DFT results

Q: What does AM05 give for KBaP [F-43m, No. 216] ((110) biaxial strain, ε = -2.4%)?
A: The calculated E_g is 1.21 eV.

Task: estimate the r2SCAN+rVV10 result for YAsTe [Pnma, No. 62].
Answer: √⟨u_a²⟩ of Y at 298 K 0.078 Å, rms vibrational amplitude of Y in the b direction at 298 K 0.076 Å, rms displacement of Y along c at 298 K 0.083 Å, √⟨u_a²⟩ of As at 298 K 0.088 Å, rms vibrational amplitude of As in the b direction at 298 K 0.083 Å and rms displacement of As along c at 298 K 0.079 Å

Task: estimate the r²SCAN result for Y2Ga3Ge [Pmm2, No. 25].
Answer: absorption cross section per unit volume of a small sphere in water from 400 to 700 nm 14 μm²/μm³ and absorption cross section per unit volume of a small sphere in water from 700 to 1350 nm 3.4 μm²/μm³

Q: What does r2SCAN+rVV10 give for 1T-vanadium disulfide [P-3m1, No. 164]?
A: The volume per atom is 17.6 Å3/atom.

Task: estimate the r2SCAN+rVV10 result for Fe7Ge3 [R-3m, No. 166].
Answer: area-weighted mean surface energy from the Wulff construction 1.65 J/m2, Wulff area fraction of the main facet family 32 %, flatness of the Wulff polyhedron 1.183, elongation of the equilibrium crystal habit 1, equilibrium crystal shape (ECS) sphericity Ψ 0.94 and formation energy of a 5-nanometer particle 0.164 eV/atom

Experiment gives PtSi (Pnma) a plasma energy of 3.69 eV (film, IR ellipsometry).
Q: What does PBEsol+SOC give for PtSi [I4/mcm]?
A: The Drude plasma energy is 2.8 eV, the root mean square electron velocity on the Fermi surface is 0.62 ×10⁶ m/s, the electron–phonon coupling-weighted log-average phonon energy ħω_log is 13 meV, the Allen–Dynes root-mean-square phonon frequency ω_2 is 25 meV, the electron-phonon coupling constant λ times mean square phonon energy is 120 meV² and the median phonon energy weighted by α²F(ω)/ω is 11 meV.

Q: What does r2SCAN+rVV10 give for Np(HF2)F4 [C2/m, No. 12]?
A: The avg. Bader vol. (Np) is 15.1 Å^3, the avg. Bader vol. (H) is 0.8 Å^3 and the avg. Bader vol. (F) is 15.0 Å^3.

Task: estimate the BEEF-vdW result for MnCuSn [Pnma, No. 62] (remark: doubtful: it includes the strain energy of another functional's geometry).
Answer: formation energy per atom 0.13 eV/atom